First-principles data

crystal	space group	case	expt.	theory	result
PuPtIn	No. 189	-	-	DFT-r2SCAN	formation energy from the elements -0.92 eV per atom
Pd9Al2Sn	P4/mmm	-	-	DFT-r2SCAN	mean interband ε″ (800–2500 nm) 31
Ca2PdPt4Ga3	P-4m2	-	-	DFT-r2SCAN	bulk resistivity times mean free path along the axis where the product is largest 18.7 ×10⁻¹⁶ Ω m²
P-phase sodium niobate	-	-	formation enthalpy = -1299 kJ/mol (orthorhombic perovskite, powder, 298 K, oxide melt solution calorimetry with thermochemical cycle)	rev-vdW-DF2	formation energy from the elements -2.65 eV per atom
Rb2NaFeBr6	No. 225	on the lattice of Cs2NaFeBr6	-	DFT-HSE06	net magnetization 0.50 μB per atom
HgIn4P4S	No. 160	-	-	r²SCAN+rVV10	density of states effective mass for electrons 0.078 m_0; electron effective density of states (Nc) at 300 K 5.5e+17 per cm³; energy difference between the first and second conduction bands 0.91 eV; hole effective mass m_p* 0.54 m_0; hole DOS mass m_dh 1.1 m_0; valence-band effective DOS at 300 K 3.1e+19 per cm³
PtGe2Te2Se2	No. 12	-	-	HSE06 with spin–orbit coupling	intrinsic electron or hole concentration at 300 K 3.2e+15 per cm³; intrinsic electron or hole concentration at 600 K 6.2e+17 per cm³; intrinsic electron or hole concentration at 900 K 6e+18 per cm³
Ba5O4	I4/m	-	-	r²SCAN+rVV10	Ba 5p PDOS per atom integrated over occupied states 5.8; occupied Ba 5p band center relative to the Fermi level -13.95 eV; O 2p PDOS per atom integrated over occupied states 5.3; occupied O 2p band center relative to the Fermi level -3.81 eV